According to B3LYP, potassium titanyl arsenate (KTiO(AsO₄)) (Pna2₁, no. 33) has a volume per atom of 15 Å^3/atom. In the lab, it shows a volume of 14.56 Å³/atom (diffraction).

At the r²SCAN level, CaPt₂Sn intermetallic (P6₃/mmc, no. 194) shows a volume per atom of 20 Å^3/atom.

According to HSE, niobium dioxide (NbO₂) (C2/m, no. 12) has a volume per atom of 13 Å^3/atom. Experiment gives NbO2 (I41/a) a volume of 11.69 Å³/atom (diffraction).

At the r2SCAN+SOC level, Ta₂Co intermetallic (I4/mcm, no. 140) (-1% (001) biaxial strain) shows a volume per atom of 15 Å^3/atom. When unstrained Ta2Co (I4/mcm) is measured, the volume is 15.49 Å³/atom (diffraction).

At the r2SCAN+rVV10 level, the palladium telluride Pd₃Te₄ (R3̄m, no. 166) shows a volume per atom of 23 Å^3/atom.

According to r²SCAN, Sr2Pd3PtGe4 (P-4m2) has a volume per atom of 20 Å^3/atom.

At the EAM (force field) level, Zr₂Co₃Al intermetallic (P6₃/mmc, no. 194) shows a volume per atom of 15 Å^3/atom.

According to r²SCAN, Sr₂MgAl intermetallic (P4/mmm, no. 123) has a volume per atom of 34 Å^3/atom.

According to r²SCAN, η2-CuAl (C2/m) has a volume per atom of 14 Å^3/atom. Experiment gives it a volume of 14.03 Å³/atom (diffraction).

At the r2SCAN+rVV10 level, the barium cadmium bismuth phosphide Ba₂CdBiP (P2₁/m, no. 11) shows a volume per atom of 36 Å^3/atom.

At the r²SCAN level, the zirconium tungsten chromium nitride ZrW₃CrN₅ (R3m, no. 160) shows a volume per atom of 10 Å^3/atom.

According to r²SCAN, Mg₈Rh₂Pd intermetallic (C2/m, no. 12) has a volume per atom of 18 Å^3/atom.

At the r²SCAN level, Ba₄Au₃Sn intermetallic (Pmm2, no. 25) shows a volume per atom of 35 Å^3/atom.

According to vdW-DF-cx, the yttrium scandium germanide YScGe (P4/nmm, no. 129) has a volume per atom of 23 Å^3/atom.

According to r2SCAN+rVV10, LiSb₃O₄Cl₂ (Amm2, no. 38) has a volume per atom of 16 Å^3/atom.

At the GGA-PBEsol level, CoSnBiSb (Pm) shows a volume per atom of 29 Å^3/atom.

At the r2SCAN+U level, the strontium chromium fluoride SrCrF₆ (C2/m, no. 12) shows a volume per atom of 12 Å^3/atom. As measured, SrCrF6 (R-3m) has a volume of 12.52 Å³/atom (diffraction).

At the CHGNet 0.3.0+D3(BJ) (machine-learned potential) level, copper aluminum sulfide (CuAlS₂) (P1, no. 1) shows a volume per atom of 18 Å^3/atom. Experimentally, CuAlS2 (I-42d) has a volume of 18.57 Å³/atom (diffraction).

At the r²SCAN level, Pd4In3Ga4 (Immm) shows a volume per atom of 18 Å^3/atom.

At the r²SCAN level, Eu₃Si₂S₈ (R3̄c, no. 167) shows a volume per atom of 24 Å^3/atom.

At the r²SCAN level, the lanthanum titanium oxide La₅Ti₅O₁₇ (Pnnm, no. 58) shows a volume per atom of 13 Å^3/atom. In experiments on La5Ti5O17 (P21/c), the volume is 12.55 Å³/atom (293 K, diffraction).

At the HSE level, MgGa₆Al intermetallic (P4/mmm, no. 123) (external pressure of 5 GPa) shows a volume per atom of 17 Å^3/atom.

At the HSE level, Ti₂NbPt intermetallic (Fm3̄m, no. 225) shows a volume per atom of 16 Å^3/atom.

At the r²SCAN level, Ba3Mg3Ag2 (Pnma) shows a volume per atom of 34 Å^3/atom.